DFT results

At the HSE06 hybrid DFT level, KGa5SnP6 [P3m1] shows a volume of 22.6 Å³ per atom.
At the rev-vdW-DF2 level, NaSnN [P63mc] shows a volume of 17.6 Å³ per atom. Experiment gives it a volume of 17.44 Å³/atom (220 K, diffraction).
According to r2SCAN meta-GGA, ZnSO4 [Pnma] has a volume of 11.4 Å³ per atom. When it is measured, the volume is 11.55 Å³/atom (diffraction).
At the r2SCAN meta-GGA level, YFe2Co [R-3m] shows a volume of 15.5 Å³ per atom.
According to r2SCAN meta-GGA, CuAu-ordered Ga0.5Al0.5N has a volume of 10.9 Å³ per atom.
At the PET-OMAD-S (machine-learned potential) level, GaAlB3N5 [R3m] (under 5 GPa) shows a volume of 7.7 Å³ per atom.
At the r2SCAN+rVV10 level, AlSb2Se2Cl4 [P-1] shows a volume of 29.0 Å³ per atom.
At the r2SCAN+rVV10 level, ZrAs2 [Pnma] shows a volume of 19.0 Å³ per atom. Experiment gives it a volume of 18.87 Å³/atom (diffraction).
According to r2SCAN+U, Sc7V9O24 [P1] has a volume of 11.1 Å³ per atom.
According to r2SCAN meta-GGA, La2RhCuGe4 [Amm2] has a volume of 20.4 Å³ per atom.
At the r2SCAN+rVV10 level, CeIBr [P63/mmc] shows a volume of 36.1 Å³ per atom.
According to r2SCAN meta-GGA, SrIrGa3 [Cmcm] has a volume of 20.0 Å³ per atom.